Simulation summary

When MoSiC₂ (space group R3m) is calculated with r2SCAN, the average DOS within approximately ±0.2 eV of the Fermi level is 0.352 states/eV per atom, the average v_F is 3.154 10⁵ m/s, the direction-averaged ω_p is 2.990 eV, the ab-plane unscreened plasma frequency is 3.377 eV, the ω_p ∥ c is 2.001 eV and the product of resistivity and electron mean free path, averaged over directions is 20.35 10⁻¹⁶ Ω m².

We ran PBE+D3(BJ) on a sheet of TiSe₂ (parallel bilayer, Se-on-Se stacking) and found that its average DOS within approximately ±0.2 eV of the Fermi level is 0.290 states/eV per atom and its interlayer binding energy of the bilayer is 0.354 J m-2.

We ran LDA on LuFe₂ (space group Fd3̄m) and found that its average DOS within approximately ±0.2 eV of the Fermi level is 0.880 states/eV per atom, its spin polarization P close to the Fermi level is 13.78 % and its largest single-site spin moment (m_max) is 1.454 μ_B. In the lab, it shows an ordered moment of 1.69 μB (polycrystal, for Fe, 4.2 K, 57Fe spin-echo NMR).

When omega-phase Hf is calculated with PBEsol, the average DOS within approximately ±0.2 eV of the Fermi level is 0.817 states/eV per atom, the average v_F is 3.654 10⁵ m/s, the G_Hill is 63.91 GPa, the VRH Young's modulus is 161.8 GPa, the elastic constant C11 is 209.4 GPa and the elastic constant C12 is 81.92 GPa. As measured, Hf (hcp, P63/mmc) has a shear modulus of 56 GPa (polycrystal, 298 K). As measured, Hf (hexagonal, P63/mmc) has a Young's modulus of 138 GPa (298 K).

When SrMgGe (space group P-6m2) is calculated with PBE, the average DOS within approximately ±0.2 eV of the Fermi level is 0.486 states/eV per atom and the average v_F is 2.852 10⁵ m/s.

We ran LDA on ZrTaNb₂N₄ (space group P3m1) and found that its average DOS within approximately ±0.2 eV of the Fermi level is 0.203 states/eV per atom.

We ran PBEsol on CsCl-type YZn and found that its average DOS within approximately ±0.2 eV of the Fermi level is 1.141 states/eV per atom, its average v_F is 2.918 10⁵ m/s, its direction-averaged ω_p is 4.166 eV and its product of resistivity and electron mean free path, averaged over directions is 10.08 10⁻¹⁶ Ω m².

When TiAgCuRu (space group P4mm) (using the TiAgCuAl cell parameters) is calculated with PBEsol, the average DOS within approximately ±0.2 eV of the Fermi level is 0.814 states/eV per atom, the average v_F is 3.203 10⁵ m/s, the direction-averaged ω_p is 4.780 eV, the ab-plane unscreened plasma frequency is 5.315 eV, the ω_p ∥ c is 3.472 eV and the product of resistivity and electron mean free path, averaged over directions is 9.292 10⁻¹⁶ Ω m².

When ScAuGe (space group P6₃mc) is calculated with AM05 (remark: doubtful), the average DOS within approximately ±0.2 eV of the Fermi level is 0.193 states/eV per atom.

When TiAl3-type NbGa₃ (+1.5% (001) biaxial strain, out-of-plane dimension fixed) is calculated with r2SCAN, the average DOS within approximately ±0.2 eV of the Fermi level is 0.140 states/eV per atom, the direction-averaged ω_p is 2.104 eV, the ω_p ∥ c is 2.158 eV, the product of resistivity and electron mean free path, averaged over directions is 52.29 10⁻¹⁶ Ω m², the basal-plane ρλ is 58.69 10⁻¹⁶ Ω m² and the c-axis resistivity scaling figure of merit (ρ_0λ) is 42.93 10⁻¹⁶ Ω m².

When Lu (space group P63/mmc) (+3% biaxial strain in the (0001) plane, other dimensions held) is calculated with r2SCAN, the average DOS within approximately ±0.2 eV of the Fermi level is 1.686 states/eV per atom, the average v_F is 2.974 10⁵ m/s, the direction-averaged ω_p is 3.941 eV, the ab-plane unscreened plasma frequency is 3.396 eV, the ω_p ∥ c is 4.852 eV and the product of resistivity and electron mean free path, averaged over directions is 10.61 10⁻¹⁶ Ω m².

We ran WC on HfCo₂Si₂ (space group I4/mmm) and found that its average DOS within approximately ±0.2 eV of the Fermi level is 0.497 states/eV per atom.

When LiCu₂Ge (space group Fm3̄m) is calculated with r2SCAN, the average DOS within approximately ±0.2 eV of the Fermi level is 0.224 states/eV per atom and the average v_F is 11.08 10⁵ m/s.

We ran TPSS on Nb (-1% uniaxial strain parallel to [110]) and found that its average DOS within approximately ±0.2 eV of the Fermi level is 1.516 states/eV per atom and its average v_F is 5.587 10⁵ m/s.

We ran PBEsol on Ta2GaC MAX phase (space group P63/mmc) and found that its average DOS within approximately ±0.2 eV of the Fermi level is 0.379 states/eV per atom.

When PdNiGe2 (space group Pmn21) is calculated with r2SCAN, the average DOS within approximately ±0.2 eV of the Fermi level is 0.304 states/eV per atom.

When NiRu₂Al (space group F4̄3m) is calculated with PBE, the average DOS within approximately ±0.2 eV of the Fermi level is 1.198 states/eV per atom and the average v_F is 1.618 10⁵ m/s.

When Hf₃Zr₂N₅ (space group R3̄m) is calculated with PBE, the average DOS within approximately ±0.2 eV of the Fermi level is 0.335 states/eV per atom.

When ε-TiH₂ (space group I4/mmm) (under +3.38% shear between [001] and [110]) is calculated with r2SCAN, the average DOS within approximately ±0.2 eV of the Fermi level is 0.310 states/eV per atom, the average v_F is 2.787 10⁵ m/s, the direction-averaged ω_p is 3.279 eV, the product of resistivity and electron mean free path, averaged over directions is 15.92 10⁻¹⁶ Ω m², the energy relative to the unstrained structure is 0.479 meV/atom and the shear stress component is 0.712 GPa.

We ran revTPSS on hcp Mg (space group P63/mmc) and found that its average DOS within approximately ±0.2 eV of the Fermi level is 0.408 states/eV per atom and its average v_F is 9.803 10⁵ m/s.

When A15 Nb₃Rh is calculated with PBEsol (remark: doubtful), the average DOS within approximately ±0.2 eV of the Fermi level is 0.768 states/eV per atom.

When LiPd₂Sn (space group Fm3̄m) is calculated with PBEsol, the average DOS within approximately ±0.2 eV of the Fermi level is 0.399 states/eV per atom, the average v_F is 8.626 10⁵ m/s, the G_Hill is 24.26 GPa, the VRH Young's modulus is 68.38 GPa, the elastic constant C11 is 131.1 GPa and the elastic constant C12 is 123.3 GPa.

We ran r2SCAN on TaVN₂ (space group P6̄m2) and found that its average DOS within approximately ±0.2 eV of the Fermi level is 0.259 states/eV per atom, its average v_F is 3.032 10⁵ m/s, its G_Hill is 215.3 GPa, its VRH Young's modulus is 533.9 GPa, its elastic constant C11 is 635.9 GPa and its elastic constant C12 is 199.9 GPa.

We ran r2SCAN on TiAg (space group P4/nmm) and found that its average DOS within approximately ±0.2 eV of the Fermi level is 0.548 states/eV per atom, its average v_F is 4.173 10⁵ m/s, its direction-averaged ω_p is 3.980 eV, its ab-plane unscreened plasma frequency is 4.329 eV, its ω_p ∥ c is 3.169 eV and its product of resistivity and electron mean free path, averaged over directions is 13.65 10⁻¹⁶ Ω m².